First-principles data

Task: estimate the DFT-r2SCAN result for In3BN2P2 (P3m1).
Answer: average volume per atom 17 Å^3/atom

Q: What does DFT-r2SCAN give for Mg2ZrAg (I4/mmm)?
A: The average volume per atom is 20 Å^3/atom.

Q: What does DFT-r2SCAN give for Sc₂LiNaF₈ (Cmmm)?
A: The average volume per atom is 13 Å^3/atom.

Task: estimate the DFT-r2SCAN result for Al₇Au₃Ho (R-3c).
Answer: average volume per atom 18 Å^3/atom
Experimentally, Al7Au3Ho (R-3c) has a volume of 17.58 Å³/atom (diffraction).

Task: estimate the r2SCAN+rVV10 result for SnAlTe₃ (P-31m).
Answer: average volume per atom 32 Å^3/atom

Task: estimate the revPBE result for BaFe12O19 (P63/mmc).
Answer: average volume per atom 11 Å^3/atom
As measured, it has a volume of 10.75 Å³/atom (diffraction).

Task: estimate the DFT-r2SCAN result for Ga₄CaSrO₈ (Imm2).
Answer: average volume per atom 14 Å^3/atom

Task: estimate the DFT-r2SCAN result for rock-salt thorium monoselenide.
Answer: average volume per atom 26 Å^3/atom
Experimentally, it has a volume of 25.35 Å³/atom (diffraction).

Q: What does r2SCAN+U give for LiNpBr5 (C2/c)?
A: The average volume per atom is 36 Å^3/atom.

Task: estimate the DFT-r2SCAN result for Ag₂PO₄ (P-1).
Answer: average volume per atom 14 Å^3/atom

Q: What does GFN1-xTB (tight binding) give for 6H-SiC (P63mc) (started as P63mc (form 1))?
A: The average volume per atom is 11 Å^3/atom.
When SiC (P63mc) is measured, the volume is 10.36 Å³/atom (6-layer polytype, diffraction).

Q: What does DFT-r2SCAN give for Sm2SiO5 (C2/c)?
A: The average volume per atom is 14 Å^3/atom.